Calculated properties

Q: What does r²SCAN+D3(BJ) give for V₂Mo₂STe₇ (P3m1)?
A: The theoretical band gap is 0.00 eV.

Q: What does HSE06 give for Cs₂H₃PO₈Se (P2₁/c)?
A: The theoretical band gap is 6.50 eV.

Task: estimate the r²SCANh result for BaSe₂ (C2/c).
Answer: theoretical band gap 1.69 eV

Q: What does HSE06 give for C₁₀H₁₄O₃ (P2₁)?
A: The theoretical band gap is 4.60 eV.

Q: What does r2SCAN give for Ru₂MgO₅ (Imm2)?
A: The theoretical band gap is 0.00 eV.

Task: estimate the r2SCAN result for Na2MgHgF6 (R3) (-1% uniaxial strain along [1-100]).
Answer: theoretical band gap 3.63 eV

Task: estimate the HSE06 result for a random alloy of Y0.375Ca0.625TiO3 (Pnma).
Answer: theoretical band gap 0.73 eV

Q: What does HSE06 give for DyYO₂CN₂ (P3m1) (remark: 4f levels left out)?
A: The theoretical band gap is 5.19 eV.

Q: What does HSE06 give for RbAgGa2Br8 (P-3)?
A: The theoretical band gap is 3.74 eV.

Task: estimate the LDA result for PuTe₂ (P4/nmm).
Answer: theoretical band gap 0.00 eV

Task: estimate the HSE06 result for ZnSiAs₂ (R3m) (ε_biax = +2% in the (112̄0) plane).
Answer: theoretical band gap 0.00 eV
Measurements on unstrained ZnSiAs2 (I-42d) find a band gap of 1.7 eV.

Task: estimate the r2SCAN result for GaAuSr₂S₄ (C2/c) (nonmagnetic calculation).
Answer: theoretical band gap 2.34 eV

Q: What does HSE06 give for Rb₃KO₈ (I4̄2m)?
A: The theoretical band gap is 2.56 eV.

Task: estimate the HSE06 result for CdAg₂SiSe₂S₂ (Fmm2).
Answer: theoretical band gap 1.54 eV

Q: What does PBEsol+D3(BJ) give for Cu₂SbAsS₈ (C2)?
A: The theoretical band gap is 0.51 eV.

Q: What does HSE06 give for C₁₂H₂₂N₁₀O₈ (P1̄)?
A: The theoretical band gap is 2.97 eV.

Task: estimate the r2SCAN result for Mn₄La₃Si₄ (I4̄3m).
Answer: theoretical band gap 0.00 eV

Task: estimate the HSE06 result for Zr2HfN3 (Immm) (on the lattice of Zr2NbN3).
Answer: theoretical band gap 0.00 eV

Task: estimate the HSE06 result for CsMgScSe3 (P21/m).
Answer: theoretical band gap 2.76 eV

Q: What does HSE06 give for CdNaPSe₄ (I4̄)?
A: The theoretical band gap is 2.97 eV.

Task: estimate the HSE06 result for Zn₂IrRh₃ (P4/mmm).
Answer: theoretical band gap 0.00 eV

Task: estimate the HSE06 result for Ga₂In₂AsP₂Sb (P2) (P = 0.5 GPa).
Answer: theoretical band gap 0.64 eV

Q: What does HSE06 give for C₅H₉LuN₂O₈ (C222₁)?
A: The theoretical band gap is 6.33 eV.

Task: estimate the HSE06 result for TlCdCsCl₆ (P312).
Answer: theoretical band gap 3.75 eV

Q: What does DD-r²SCANH give for CSe (P2₁3)?
A: The theoretical band gap is 5.75 eV.

Task: estimate the HSE06 result for In₂Pt₅S₆ (P2₁/c).
Answer: theoretical band gap 0.59 eV

Task: estimate the HSE06 result for brownmillerite Sr2In2O5 (Ima2) (-1.6% uniaxial strain along [100]).
Answer: theoretical band gap 2.37 eV

Task: estimate the HSE06 result for defect chalcopyrite In₂CdTe₄.
Answer: theoretical band gap 1.67 eV
Experimentally, it has a band gap of 1.15 eV (293 K, indirect, unpolarized, optical absorption).

Task: estimate the r2SCAN result for MoAu4 (C2/m) (+2% biaxial strain in the (010) plane, other dimensions held).
Answer: theoretical band gap 0.00 eV

Q: What does r²SCAN+SOC give for Ru3Pt (Imm2) (+3% shear strain between [100] and [010])?
A: The theoretical band gap is 0.00 eV.

Task: estimate the HSE06 result for K3As (P63/mmc).
Answer: theoretical band gap 0.74 eV

Q: What does LDA give for tetragonal WBaO₄ (under uniaxial strain of -1.2% in the [001] direction)?
A: The theoretical band gap is 4.66 eV.